Simulation summary

Al5InN6 (space group No. 156), -3% biaxial (0001) strain at constant perpendicular cell length | HSE06@PBE | calculated smallest direct gap: 2.492 eV
FrSiS3 (space group Cc) | r2SCAN+rVV10 | mean Bader basin volume (Fr): 41.4 Å³ | mean Bader basin volume (Si): 5.9 Å³ | mean Bader basin volume (S): 32.7 Å³
C15 Ir2Ca | r2SCAN | shear modulus: 73.1 GPa | Young's modulus: 193 GPa | Poisson ratio: 0.32 | density: 13.2 g/cm³ | hydrostatic bulk modulus: 181 GPa | universal anisotropy index: 0.21
La2AuGe3 (space group Imm2) | r2SCAN | states at Fermi level with spin-orbit coupling: 0.54 per eV per atom
Ag3SeO3F3 (space group No. 146), holes | r2SCAN + SOC (remark: The undoped crystal's own electrons and holes change the coefficient by 10 μV/K or more up to 10²¹ per cm³ at 300 K, up to 10²¹ at 600 K and up to 10²¹ at 900 K, and the second set's often at heavier doping and lower temperature too. Those values, of which some even have their sign reversed, hang on the overlap, and on giving electrons and holes the same relaxation time. r2SCAN can close a real gap. HSE06 gives these bands a gap of 0.95 eV; The holes are so heavy that they may hop rather than move in bands, which the calculation assumes) | Seebeck coefficient at 600 K (doping 1e+18 per cm³): -57 μV/K | Seebeck coefficient at 600 K (doping 1e+19 per cm³): -57 μV/K | Seebeck coefficient at 600 K (doping 1e+20 per cm³): -50 μV/K | Seebeck coefficient at 600 K (doping 1e+21 per cm³): 24 μV/K
RbKAsCl6 (space group P312) | r2SCAN+rVV10 | electrons per atom (filled shells, Rb 4p): 6.0 | band centre from the valence band top (filled shells, Rb 4p): -9.54 eV | electrons per atom (filled shells, K 3p): 6.0 | band centre from the valence band top (filled shells, K 3p): -11.99 eV | electrons per atom (filled shells, As 4s): 1.7 | band centre from the valence band top (filled shells, As 4s): -10.70 eV
Ti2Pt9Ga (space group P4/mmm) | r2SCAN | interband ε2 (0.5 eV): 19 | interband ε2 (0.75 eV): 36 | interband ε2 (1 eV): 47 | interband ε2 (1.25 eV): 39 | interband ε2 (1.5 eV): 34 | interband ε2 (2 eV): 40
Ag4Mg3Y2 (space group No. 164) | r2SCAN | absorption of a small sphere in water (400 to 700 nm): 28 μm²/μm³ | absorption of a small sphere in water (700 to 1350 nm): 5.0 μm²/μm³
monolayer Bi2Te3 on RuAl(110) | r2SCAN+rVV10 (remark: the sheet didn't stay whole) | unrelaxed work of separation: 2.08 J/m² | spacing: 2.36 Å | work function of the contact: 4.78 eV | change of vacuum level on adding the sheet: -0.0466 eV
NiPSe4 (space group No. 12) | r2SCAN+rVV10 | states at the Fermi level per eV per atom of its element (Ni 3d): 0.72 | states at the Fermi level per eV per atom of its element (P 3p): 0.042 | states at the Fermi level per eV per atom of its element (Se 4p): 0.40
C11H18O4 (space group No. 4) | r2SCAN+rVV10 | electron mass (along b): 3.8 m_e | electron mass (at 3° from a): 27 m_e | electron mass (at 3° from the normal to the ab plane): 39 m_e
D03 AlFe3, (111) in-plane biaxial strain of +1.2% | LAK | density of states within about 0.2 eV of the Fermi level: 0.804 states/eV per atom | mean Fermi velocity: 3.287 10⁵ m/s | spin polarisation near the Fermi level: -63.56 % | largest spin moment on one atom: 2.912 μB | energy relative to the unstrained cell: 2.490 meV/atom | mean in-plane stress, positive in tension: 3.066 GPa [experiment: unstrained AlFe3 (D03, Fm-3m): ordered moment = 1.46 μB (for Fe, Fe1 site)]
Ge(111) covered by TiB | r2SCAN with HSE06 band edges (remark: this method failed its lab check) | electron barrier: 0.49 eV | hole barrier: 0.17 eV
SnPb2S2Te (space group No. 164), neutral Sn_Pb, 24-site supercell | r2SCAN | calculated widest gap near the Fermi level: 0.333 eV | calculated gap between filled and empty levels: 0.333 eV
Ga3CuAs2Te2 (space group No. 115) | r2SCAN+rVV10 | mean on site force constant (Cu): 86 N/m | mean on site force constant (Ga): 139 N/m | mean on site force constant (As): 170 N/m | mean on site force constant (Te): 148 N/m
Gd2SiO5 (space group C2/c), (20-1) surface, ending in O over O, from the bulk band edges | HSE06 | surface ionization energy: 7.3 eV
BaSnAs2O8 (space group No. 12) | r2SCAN (remark: has imaginary modes) | most imaginary phonon frequency: -27 cm-1 | highest phonon frequency: 950 cm-1 | highest longitudinal phonon frequency at gamma: 950 cm-1
Pt3Au on amorphous ZrO2 | r2SCAN (remark: a learned potential made the glass) | work function of the parted electrode: 5.29 eV | unrelaxed work of separation: 1.26 J/m²
CaSrGe (space group No. 62) | r2SCAN | volume: 31 Å³ per atom [experiment: volume = 30.77 Å³/atom (diffraction)]
CrAgRb2I6 (space group No. 164), ferromagnetic | r2SCAN | lattice constant a: 8.074 Å | lattice constant c: 7.177 Å | density: 4.476 g/cm³ | mean distance to the nearest neighbour: 3.021 Å
α-quartz-type GaAsO4 (space group No. 152) | r2SCAN | thermal pressure at 300 K (a): 1.0 MPa/K | thermal pressure at 300 K (b): 1.0 MPa/K | thermal pressure at 300 K (c): 0.69 MPa/K
amorphous Ti0.5Hf0.25La0.25O1.875 | r2SCAN+rVV10 (remark: a learned potential made the glass; this method failed its lab check; its conductivities tend to be low) | Allen-Feldman thermal conductivity (600 K): 1.00 W/(m K)
IrO2 (space group No. 136) | r2SCAN, with independent particles | film's extinction coefficient k at 193 nm: 1.28 | film's refractive index n at 193 nm: 2.35 | thickness for an optical density of 3 at 193 nm: 81 nm
V2Sr2O7, (110)-cut slab, ca. 12 Å thick, in the ordered crystal's own setting, outermost O sites occupied by Se | HSE06 | ionization potential: 6.9 eV